Calculated properties

crystal  space group  case  theory  remark  result  observed
VNi6Rh2  C2/m  -  r2SCAN with spin–orbit coupling  -  m$_{orb}$(V) for M ∥ b -0.004 μB  -
trigonal CeCdI$_6$  P$\bar{3}$1m, #162  -  r2SCAN+rVV10  -  calculated minimum vertical gap between the valence and conduction bands 0.74 eV; calculated electronic band gap E$_g$ with SOC included 0.67 eV  -
monoclinic TiTaSe$_4$  P2/m, #10  -  r2SCAN+rVV10  -  elastic shear modulus 21.8 GPa; Young's modulus of elasticity 55.1 GPa; Poisson ratio 0.27; mass density 6.65 g/cm3; K 32.9 GPa; A^U 7.2  -
orthorhombic Ti$_3$SnO$_8$  Immm, #71  n-type carriers  r2SCAN with spin–orbit coupling  -  Seebeck coefficient S at T = 300 K and doping concentration 1e+18 cm⁻³ -558 μV/K; Seebeck coefficient S at T = 300 K and doping concentration 1e+19 cm⁻³ -363 μV/K; Seebeck coefficient S at T = 300 K and doping concentration 1e+20 cm⁻³ -189 μV/K; Seebeck coefficient S at T = 300 K and doping concentration 1e+21 cm⁻³ -69 μV/K  -
TiIr  Pm-3m  at 12 GPa  DFT-PBEsol  -  DOS near E$_F$ (about ±0.2 eV) 1.633 states/eV per atom  -
trigonal CaCu$_2$AgAs$_2$  P$\bar{3}$m1, #164  -  DFT-r2SCAN  -  elastic shear modulus 22.2 GPa; Young's modulus of elasticity 60.6 GPa; Poisson ratio 0.36; mass density 6.47 g/cm3; K 66.2 GPa; A^U 4.8  -
tetragonal LiPN$_2$  I$\bar{4}$2d, #122  -  r2SCAN+rVV10  -  net spin moment 0.00 μB/atom  -
tetragonal VRuPd$_2$  P4/mmm, #123  constrained to the VRuCo$_2$ lattice  DFT-PBEsol  -  mean nearest-neighbor separation 2.513 Å; ⟨d⟩ from the Pd site to its 12 NNs 2.525 Å  -
chalcopyrite CaGeN$_2$(100)/eulytine-type Bi$_4$Ge$_3$O$_{12}$(110)  -  -  r2SCAN+rVV10 with HSE06 band edges  -  valence band offset (CaGeN$_2$ relative to Bi$_4$Ge$_3$O$_{12}$) 2.49 eV  -
rhombohedral ordered ZnSe$_{0.25}$Te$_{0.75}$  R3m, #160  -  DFT-PBEsol  -  orientationally averaged effective hole mass (harmonic average) 0.187 mₑ; G$_{VRH}$ 24.86 GPa; E$_{VRH}$ 64.50 GPa; C11 91.36 GPa; C12 36.03 GPa  -
orthorhombic MoP$_2$  Cmc2$_1$, #36  n-type carriers  r2SCAN with spin–orbit coupling  The undoped crystal's own electrons and holes change the coefficient by 10 μV/K or more up to 10²¹ per cm³ at 300 K, up to 10²¹ at 600 K and up to 10²¹ at 900 K, and the second set's often at heavier doping and lower temperature too. Those values, of which some even have their sign reversed, hang on the overlap, and on giving electrons and holes the same relaxation time. r2SCAN can close a real gap. HSE06 gives these bands no gap  peak τ-scaled power factor σS²/τ at 300 K 0.0065 ×10¹⁰ W/(m K² s); peak τ-scaled power factor σS²/τ at 600 K 0.29 ×10¹⁰ W/(m K² s); peak τ-scaled power factor σS²/τ at 900 K 1.3 ×10¹⁰ W/(m K² s)  -
Bi-II  -  -  r2SCAN, with independent particles  -  k$_{film}$(193 nm) 1.80; index of refraction of the film at 193 nm 0.91; thickness giving an optical density (OD) of 3 at a wavelength of 193 nm 63 nm  -
monoclinic Ca$_2$Ti$_3$O$_8$(3 1 $\bar{1}$) slab  C2/m, #12  2 O termination above Ti, from the bulk band edges  DFT-HSE06  -  VBM depth below vacuum 7.56 eV  -
orthorhombic K$_2$TlBi  Pbcm, #57  -  DFT-HSE06  -  calculated electronic band gap E$_g$ with SOC included 0.00 eV  -
Cs2Ag2TiS4  P42/mcm  on the r2SCAN+rVV10 structure  G0W0 from PBE  -  calculated VBM–CBM gap 2.90 eV  band gap 2.44 eV (optical absorption)
hexagonal AcNi$_3$Cu$_2$  P6/mmm, #191  -  DFT-r2SCAN  -  worst-axis ρ$_{0λ}$ 16.9 ×10⁻¹⁶ Ω m²  -
Ru2TiSi  Fm-3m  (111) surface, ending in half a plane of Ti over Ru  DFT-r2SCAN  -  surface energy 3.20 J m⁻²  -
monoclinic Li$_2$BiSbTe$_4$  P2/m, #10  -  r2SCAN+D3(BJ)  -  frequency of the lowest Γ-point optical mode (negative values denote imaginary frequencies) 33.58 cm⁻¹  -
cubic Fr$_2$LiCeBr$_6$  Fm$\bar{3}$m, #225  -  DFT-HSE06  -  maximum absolute site-projected moment within Ce spheres 0.99 μB  -
Ba5SrTe6  C2/m  holes  r2SCAN with spin–orbit coupling  -  peak τ-scaled power factor σS²/τ at 300 K 6.4 ×10¹⁰ W/(m K² s); peak τ-scaled power factor σS²/τ at 600 K 20 ×10¹⁰ W/(m K² s); peak τ-scaled power factor σS²/τ at 900 K 35 ×10¹⁰ W/(m K² s)  -
rhombohedral Pb$_4$HgS$_5$  R$\bar{3}$m, #166  -  DFT-HSE06  -  cell volume per atom 25.3 A^3/atom  -
BaY2In2  P4/mbm  -  DFT-r2SCAN  -  magnetic polarization J 0.042 T; spin polarization at E$_F$ 16 %  -
monoclinic LiTl$_3$Se$_2$  C2/m, #12  -  r2SCAN+rVV10  -  electric field gradient (EFG) V$_{zz}$ at lithium nuclei -0.02 ×10²¹ V/m²; η$_Q$(Li) 0.45; magnitude of C$_Q$(Li) 0.020 MHz; frequency of the uppermost Li NQR line 0.010 MHz  -
amorphous Si70B25Zr5 oxide  -  -  r2SCAN+rVV10  a learned potential made the glass; this method failed its lab check; its conductivities tend to be low  κ$_{AF}$ at 300 K 0.783 W m-1 K-1; 300 K thermal diffusivity 0.473 mm²/s  -